Compound	Space group	Case	Method	Remark	Result	lab value
CoMn2F6	C2/m	-	r²SCAN+U	-	crystal density 4.44 g/cm^3; formation energy with respect to competing phases 25 meV/atom	-
Zn3Cd3STe5	Pmmm	-	MACE-MPA-0 (machine-learned potential)	-	formation energy from the elements -0.26 eV per atom	-
LaBiTe	P4/nmm	-	DFT-r2SCAN	-	volume 33.0 Å3/atom	-
Na2BiSb	P2_12_12_1	-	r²SCAN+rVV10	-	shear modulus μ 6 GPa; E 17 GPa	-
Pb2SeTe	R-3m	-	PET-OMAD-S (machine-learned potential)	-	softest optical mode frequency at q = 0 (negative if unstable) 46.89 cm^-1	-
Rb2SiF6	Fm-3m	-	SevenNet-0 (machine-learned potential)	-	volume 17.7 Å3/atom	-
LiMn3N	Pm-3m	-	DFT-r2SCAN	-	crystal density 4.93 g/cm^3; cohesive energy (E_coh) 3.48 eV per atom; density of states at the Fermi level 0.47 per eV per atom	-
RbCl3	I4/mcm	-	r²SCAN+rVV10	-	calculated direct band gap 2.90 eV	-
LuAgSe2	P-42_1m	start: r²SCAN	G₀W₀@r²SCAN	-	smallest direct energy gap from single-shot GW with r²SCAN orbitals and eigenvalues 2.07 eV; lowest direct bandgap relative to the fundamental bandgap (one-shot GW from r2SCAN) 0.00 eV	-
RbBa4Bi3O	I4/mcm	-	r²SCAN+rVV10	-	magnetic moment 0.00 μB/atom	-
BiTaO4	P2_12_12	-	DFT-HSE06	-	volume 13.7 Å3/atom	BiTaO4 (Pnna): volume 13.72 Å³/atom (diffraction)
CoNiGeSi	P2_1	(001) surface, film thickness 13.8 Å	DFT-PBE	-	mean nearest-neighbour (NN) spacing 2.343 Å; z_max − z_min of the slab's atomic positions 12.70 Å; separation of the closest pair of atoms 2.252 Å	-
ScAlN2	P-4m2	-0.8% equibiaxial strain in (001)	DFT-PBEsol	-	softest optical mode frequency at q = 0 (negative if unstable) 264.3 cm^-1	-
paraelectric LiNbO3	R-3c	-	DFT-PBEsol	-	formation energy from the elements -2.65 eV per atom	LiNbO3 (hexagonal, R3c): formation enthalpy -1365.2 kJ/mol (298 K)
BaBeAlI7	P1	-	DFT-HSE06	-	calculated direct band gap 3.84 eV; calculated band gap with SOC 3.65 eV	-
La3Sc	Pm-3m	-	r²SCAN+rVV10	-	crystal density 5.81 g/cm^3; formation energy with respect to competing phases 46 meV/atom; cohesive energy (E_coh) 4.18 eV per atom; density of states at the Fermi level 1.13 per eV per atom	-
AgAl	P3m1	-	DFT-r2SCAN	-	ρ(300 K) 8.9 micro-ohm cm	-
TiTaNbC3	I4mm	-	DFT-PBEsol	-	product of resistivity and electron mean free path in the ab plane 8.870 10⁻¹⁶ Ω m²; ρ × λ parallel to the c axis 8.515 10⁻¹⁶ Ω m²; Poisson's ratio (Voigt–Reuss–Hill average) 0.214; polycrystalline longitudinal sound velocity 8.069 km s⁻¹; polycrystalline transverse sound velocity 4.867 km s⁻¹; Debye characteristic temperature from elastic data 728.0 K	-
GeH3Cl	Cmc2_1	-	rev-vdW-DF2	-	crystal density 2.28 g/cm^3; formation energy with respect to competing phases 84 meV/atom	-
RbLu3O5	R3m	-	r²SCAN+rVV10	-	calculated direct band gap 3.35 eV	-
CsCuNiF6	Imma	-	r²SCAN+U	-	spin polarisation of the current along its most favourable direction 0.0 %; max. AM spin splitting 0.00 eV; average altermagnetic (AM) splitting of opposite-spin bands 0.000 eV; energy of the lowest non-altermagnetic order relative to the lowest altermagnetic order -13.5 meV per magnetic atom	-
MoNbSi	P3m1	-	MACE-MPA-0 (machine-learned potential)	without LO-TO splitting	top zone-centre optical mode 344 cm^-1	-
GeSiC2	P-6m2	uniaxial strain ε = -3% along [1-100]	DFT (LDA)	-	hole conductivity effective mass (directional harmonic mean) 0.818 m_0	-
LuTiB4	P6/mmm	-	DFT-r2SCAN	-	RMS Fermi velocity vF,rms 7.16 10⁵ m/s	-
Al5B2P7	R3m	-	PET-OMAD-S (machine-learned potential)	-	softest optical mode frequency at q = 0 (negative if unstable) 54.95 cm^-1	-
AgAuS2	P42/mmc	-	the learned potential PET-MAD, at its own relaxed structure and not DFT's	-	volume V after geometry optimisation with a machine-learned force field 21.93 Å3/atom; formation energy from a machine learning potential at its own optimized geometries -0.077 eV per atom; ML-potential decomposition energy (negative if stable, all structures relaxed with the same potential) 39 meV/atom	-
Bi4SnS7	P-3m1	-	DFT-HSE06	-	calculated bandgap 1.07 eV	-
RbCaYF6	P-6	-	DFT-HSE06	-	magnetic moment 0.00 μB/atom	-
Au5Bi	R32	-	DFT-PBE	-	volume 20.1 Å3/atom	-
cubic perovskite TlMnCl3	Pm-3m	-	r²SCAN linear response, mean field	-	molecular-field Néel point from a linear-response calculation 203 K	-
cubic Co2NbSn	-	-	DFT-r2SCAN	-	volume 14.6 Å3/atom	volume 14.56 Å³/atom (diffraction)
calcite-type InBO3	R-3c	temperature: 300, bands: hse06, carriers: holes, doping: 19	perturbation theory (r²SCAN)	-	electronic contribution to the dielectric constant as entered in AMSET 3.4	-